First-principles data

When Fe3Se4 [Fd-3m] is calculated with HSE06 (remark: not the ground state), the V/N is 21.6 Å³ per atom. Experiment gives Fe3Se4 (C2/m) a volume of 17.70 Å³/atom (diffraction).
We ran r2SCAN on Ta4Nb3Ti [P4/mmm] and found that its near-Fermi-level density of states (DOS, window half-width ≈ 0.2 eV) is 1.536 states/eV per atom.
We ran PBEsol on BGa2As2Sb [P3m1] and found that its bulk modulus is 78 GPa.
We ran r2SCAN on NbRuPtCu [Pmmm] and found that its imaginary part of the interband dielectric function at 3 eV is 26 and its imaginary part of the interband dielectric function at 5 eV is 8.9.